DFT results

r2SCAN run on MnB2 in P6/mmm, no spin finished: E_f = 0.02 eV per atom; vs measured: MnB2 (P6/mmm): formation enthalpy = -63.4 kJ/mol (at 298 K, by high-temperature solution calorimetry)
r2SCAN run on Sc3HfN4 in Cmmm, no. 65 finished: E_f = -2.19 eV per atom
HSE06 run on diamond cubic Si in Fd-3m, P on Si's site next to interstitial H finished: Eb (Fermi energy at the valence band edge, energy released on pairing) = -0.36 eV, Eb (Fermi energy at mid-gap, energy released on pairing) = 0.50 eV, Eb (Fermi energy at the conduction band edge, energy released on pairing) = 0.95 eV, Eb (neutral pair from neutral constituents, energy released on pairing) = 1.45 eV
r2SCAN run on YbOs2Si2 in I4/mmm, no. 139, (001) slab, top layer a half layer of Yb, then Si finished: workfunction = 2.53 eV
r2SCAN and HSE06 run on BaAgZnF6 in C2, no. 5 finished: frequency of the strongest IR mode = 374 cm-1, maximum IR mode intensity = 466 km/mol, infrared intensity sum = 1911 km/mol, highest LO frequency of the IR-active modes = 476 cm-1
r2SCAN+rVV10 run on Li2BaS2 in I4/mmm, no. 139 finished: theoretical band gap = 2.32 eV
r2SCAN run on Rb2AgF6 in I4/mmm, no. 139 finished: mn* parallel to the (001) plane = 2.4 m0, conduction-band effective mass along c = 7.4 m0
r2SCAN run on Y3IrAg2In3 in P-62m, no. 189 finished: Vzz(Y) = 2.21 ×10²¹ V/m², quadrupole asymmetry parameter for yttrium = 0.34, Vzz(Ag) = 9.37 ×10²¹ V/m², quadrupole asymmetry parameter for silver = 0.00, Vzz(In) = 2.13 ×10²¹ V/m², quadrupole asymmetry parameter for indium = 0.63
r2SCAN+rVV10 run on TiF4 in Pnma, no. 62 finished: hole effective mass along the a axis = 25 m0
PBEsol run on CaLaIrCo in Amm2, no. 38 finished: average volume per atom = 22.9 Å³ per atom
r2SCAN+rVV10 run on Fm-3m HfN(100) on I222 Ag2BaSnSe4(001) (remark: this method failed a lab check: work of separation) finished: work of interfacial separation = 1.29 J m⁻²
r2SCAN with the coupling to phonons run on NdCu2Ge2 in I4/mmm, no. 139 finished: Sommerfeld constant γ from r2SCAN = 3.56 mJ/(mol K²)